Simulation summary

## CdPbO3 in R-3c
DFT-r2SCAN results
crystallographic density Dx: 8.370 g/cm³
mean nearest-neighbour distance: 2.097 angstrom
lattice parameter a: 5.894 angstrom
length of lattice vector c: 14.55 angstrom
average of the 3 shortest interatomic distances from the Pb site: 2.053 angstrom

## Ta2Ni2Ga in P4/mbm
DFT-r2SCAN results
crystallographic density Dx: 12.76 g/cm³
decomposition energy (negative if stable): 90 meV atom⁻¹
cohesive energy of the solid: 5.88 eV/atom
electronic DOS g(EF): 0.47 per eV per atom

## CaPbTe2 in P4/mmm
LAK results
average volume per atom: 35.7 Å³/atom

## Nb4NiP in P4/mcc
DFT-r2SCAN results
crystallographic density Dx: 8.18 g/cm³
decomposition energy (negative if stable): 100 meV atom⁻¹
cohesive energy of the solid: 6.13 eV/atom
electronic DOS g(EF): 0.73 per eV per atom

## InBP2 in R-3m
DFT-PBE results
remark: without LO-TO splitting
ω_max(Γ): 396 cm⁻¹

## MoO2(OH) in P1
r²SCAN+rVV10 results
decomposition energy (negative if stable): 84 meV atom⁻¹

## ordered Hf0.5Ti0.5N in P-6m2
DFT-r2SCAN results
ΔEf: -1.81 eV/atom

## KI3Cl2 in P21/m
r²SCAN+rVV10 results
ΔEf: -0.85 eV/atom

## TiWAl4 in Amm2
DFT-PBE results
calculated bandgap: 0.00 eV

## Fe(OH)Cl2·H2O in P1
r²SCAN+rVV10 results
calculated Eg (direct): 1.83 eV

## rock-salt NbC in Fm-3m, -0.8% biaxial strain in the (001) plane
DFT-r2SCAN results
average volume per atom: 11.1 Å³/atom
measured: unstrained NbC (Fm-3m): volume 11.16 Å³/atom (diffraction)

## Li4CuAlSe4 in P21/m
r²SCAN+rVV10 results
ΔEf: -1.14 eV/atom